Computed values

## Al<sub>4</sub>O<sub>4</sub>SeTe in Cmmm
r2SCAN results
N(E) within ~0.2 eV of E<sub>F</sub>: 0.125 states/eV per atom

## Cs<sub>2</sub>Cu<sub>2</sub>GeS<sub>4</sub> in C222
HSE06 results
calculated E<sub>g</sub> (direct): 2.55 eV

## AuNaTl in Cmcm
PBE0 results
total magnetic moment per atom: 0.00 μ_B/atom

## Be<sub>3</sub>MnO<sub>4</sub> in P2<sub>1</sub>
r²SCAN+U results
highest magnetic moment on any atom: 3.99 μ_B
net magnetization: 0.00 T
FM stabilisation energy against the most favourable competing order: -50.3 meV per magnetic atom

## Be2CrO3 in P42/mmc
r²SCAN+U results
formation energy from the elements: -2.62 eV/atom

## MnS in P-3m1
r²SCAN+rVV10 results
volumetric mass density: 3.61 g/cm³
cohesive energy (E<sub>coh</sub>): 4.32 eV/atom
experiment: MnS (Fm-3m): cohesive energy = 773.7 kJ/mol (298 K); MnS (alabandite, Fm-3m): density = 4.05 g/cm³ (calculated from X-ray cell)

## BaCu<sub>3</sub>InS<sub>4</sub> in Ama2
HSE06 results
calculated E<sub>gap</sub>: 2.01 eV
experiment: band gap = 2.02 eV (UV-vis diffuse reflectance)

## Ge<sub>3</sub>S<sub>2</sub>Se in Pnma
r2SCAN results
high-frequency dielectric constant ε<sub>∞</sub> (r2SCAN): 9.90